Computed values

crystal  space group  case  measured  functional  calculated E_g [eV]
monoclinic C14H11O4Rb  C2/c, no. 15  -  -  HSE06 hybrid DFT  4.5
rhombohedral Ca3Hf3TaN8  R-3m, no. 166  -  -  HSE06 hybrid DFT  0.0
tetragonal ZnSnO3  P4/mbm, no. 127  -  ZnSnO3 (R-3): optical gap = 3.7 eV (at an unstated temperature, by optical absorption)  WC  0.5
orthorhombic GeS2  Ibam, no. 72  in the SiS2 lattice  unstrained GeS2 (phase not stated): band gap = 3.4 eV  DD-r2SCANH  3.6
tetragonal CoRh2Ir9  P4/mmm, no. 123  -  -  r2SCAN meta-GGA  0.0
SrMgOsO6  P312  -  -  r2SCAN meta-GGA  1.5
orthorhombic HfSiO4  Cmmm, no. 65  -  HfSiO4 (amorphous): band gap = 6.0 eV  QSGW  5.0
Hg0.371Cd0.629Te  F-43m, no. 216  statistically disordered mixed crystal  -  HSE06 hybrid DFT  0.9
tetragonal AuGaSe2  P4_2/m, no. 84  biaxially strained by +1% in the (110) plane  -  SCAN0  4.2
cubic Au2Al  Fm-3m, no. 225  -  Au2Al (phase not stated): band gap = 0 eV (metallic, no gap)  HSE06 hybrid DFT  0.0
Ba2CdAs2  Ibam  on the lattice of Ba2MgAs2  -  MS0  1.0
Sc4InB2S  P-6m2  -  -  HISS  0.0